{"formula": "SnMnO₃", "sg": "No. 167", "xc": "r2SCAN+U shifted to the HSE06 gap", "static refractive index n(0)": 2.00, "optical dielectric constant": 3.99, "index of refraction n for 589 nm light": 2.05, "long-wavelength refractive-index anisotropy": 0.044, "refractive-index anisotropy at 589 nm": 0.055, "photon energy at which the direct absorption coefficient reaches 1 μm⁻¹ [eV]": 2.86}
{"formula": "KThSb2Se6", "sg": "P21/c", "xc": "r2SCAN+rVV10 shifted to the HSE06 gap", "static refractive index n(0)": 3.47, "optical dielectric constant": 12.0, "index of refraction n for 589 nm light": 3.99, "long-wavelength refractive-index anisotropy": 0.816, "refractive-index anisotropy at 589 nm": 0.680, "photon energy at which the direct absorption coefficient reaches 1 μm⁻¹ [eV]": 1.51}
{"formula": "N₄H₄", "sg": "No. 53", "xc": "r2SCAN+rVV10 shifted to the HSE06 gap", "static refractive index n(0)": 1.76, "optical dielectric constant": 3.09, "index of refraction n for 589 nm light": 1.80, "long-wavelength refractive-index anisotropy": 0.354, "refractive-index anisotropy at 589 nm": 0.388, "V-number": 28, "experiment": "refractive index = 1.688 (powder, at 589 nm, greatest principal value, grain immersion in white light)"}
{"formula": "C₈H₆N₄", "sg": "No. 2", "xc": "r2SCAN+rVV10 shifted to the HSE06 gap", "static refractive index n(0)": 1.81, "optical dielectric constant": 3.29, "index of refraction n for 589 nm light": 1.87, "long-wavelength refractive-index anisotropy": 0.325, "refractive-index anisotropy at 589 nm": 0.374, "V-number": 20}
{"formula": "CeBr₂Cl₆", "sg": "No. 15", "xc": "r2SCAN+rVV10 shifted to the HSE06 gap", "static refractive index n(0)": 2.00, "optical dielectric constant": 4.01, "index of refraction n for 589 nm light": 2.19, "long-wavelength refractive-index anisotropy": 0.369, "refractive-index anisotropy at 589 nm": 0.406, "photon energy at which the direct absorption coefficient reaches 1 μm⁻¹ [eV]": 2.14}
{"formula": "KSm(SO₄)₂·H₂O", "sg": "No. 14", "xc": "r2SCAN shifted to the HSE06 gap", "static refractive index n(0)": 1.60, "optical dielectric constant": 2.56, "index of refraction n for 589 nm light": 1.61, "long-wavelength refractive-index anisotropy": 0.037, "refractive-index anisotropy at 589 nm": 0.039, "V-number": 75, "experiment": "refractive index = 1.552 (single crystal, at 591 nm, least principal value, 298 K)"}
{"formula": "AcTlI", "sg": "No. 166", "xc": "r2SCAN shifted to the HSE06 gap with spin–orbit coupling", "static refractive index n(0)": 3.61, "optical dielectric constant": 13.0, "index of refraction n for 589 nm light": 3.58, "long-wavelength refractive-index anisotropy": 0.641, "refractive-index anisotropy at 589 nm": 0.006, "photon energy at which the direct absorption coefficient reaches 1 μm⁻¹ [eV]": 0.72}
{"formula": "Pb₃I₄Br₂", "sg": "No. 166", "xc": "r2SCAN shifted to the HSE06 gap with spin–orbit coupling", "static refractive index n(0)": 2.47, "optical dielectric constant": 6.12, "index of refraction n for 589 nm light": 2.78, "long-wavelength refractive-index anisotropy": 0.096, "refractive-index anisotropy at 589 nm": 0.192, "photon energy at which the direct absorption coefficient reaches 1 μm⁻¹ [eV]": 2.38}
{"formula": "TlCs₂SbF₆", "sg": "No. 146", "xc": "r2SCAN shifted to the HSE06 gap with spin–orbit coupling", "static refractive index n(0)": 1.68, "optical dielectric constant": 2.81, "index of refraction n for 589 nm light": 1.71, "long-wavelength refractive-index anisotropy": 0.022, "refractive-index anisotropy at 589 nm": 0.028, "V-number": 28}
{"formula": "Rb₄OF₂", "sg": "No. 55", "xc": "r2SCAN+rVV10 shifted to the HSE06 gap", "static refractive index n(0)": 1.61, "optical dielectric constant": 2.58, "index of refraction n for 589 nm light": 1.65, "long-wavelength refractive-index anisotropy": 0.004, "refractive-index anisotropy at 589 nm": 0.001, "V-number": 17}
{"formula": "B₈O", "sg": "No. 12", "xc": "r2SCAN shifted to the HSE06 gap", "static refractive index n(0)": 2.50, "optical dielectric constant": 6.27, "index of refraction n for 589 nm light": 2.59, "long-wavelength refractive-index anisotropy": 0.021, "refractive-index anisotropy at 589 nm": 0.024, "V-number": 24}
{"formula": "GaLi₃As₂", "sg": "No. 72", "xc": "r2SCAN shifted to the HSE06 gap", "static refractive index n(0)": 3.04, "optical dielectric constant": 9.26, "index of refraction n for 589 nm light": 3.67, "long-wavelength refractive-index anisotropy": 0.359, "refractive-index anisotropy at 589 nm": 0.720, "photon energy at which the direct absorption coefficient reaches 1 μm⁻¹ [eV]": 1.99}
{"formula": "C6H8CdN10O2", "sg": "Fdd2", "xc": "r2SCAN+rVV10 shifted to the HSE06 gap", "static refractive index n(0)": 1.68, "optical dielectric constant": 2.84, "index of refraction n for 589 nm light": 1.71, "long-wavelength refractive-index anisotropy": 0.245, "refractive-index anisotropy at 589 nm": 0.267, "V-number": 37}
{"formula": "Ba3SiO5", "sg": "I4/mcm", "xc": "r2SCAN shifted to the HSE06 gap", "static refractive index n(0)": 1.84, "optical dielectric constant": 3.40, "index of refraction n for 589 nm light": 1.87, "long-wavelength refractive-index anisotropy": 0.009, "refractive-index anisotropy at 589 nm": 0.010, "V-number": 47}
{"formula": "La₂SiO₅", "sg": "No. 15", "xc": "r2SCAN shifted to the HSE06 gap", "static refractive index n(0)": 1.82, "optical dielectric constant": 3.31, "index of refraction n for 589 nm light": 1.84, "long-wavelength refractive-index anisotropy": 0.032, "refractive-index anisotropy at 589 nm": 0.034, "V-number": 50, "experiment": "La2SiO5 (P21/c): refractive index = 1.875 (at 589 nm, greatest principal value)"}
{"formula": "MnInBr2Cl", "sg": "P21/m", "xc": "r2SCAN+U+rVV10 shifted to the HSE06 gap", "static refractive index n(0)": 2.06, "optical dielectric constant": 4.25, "index of refraction n for 589 nm light": 2.15, "long-wavelength refractive-index anisotropy": 0.057, "refractive-index anisotropy at 589 nm": 0.079, "V-number": 16}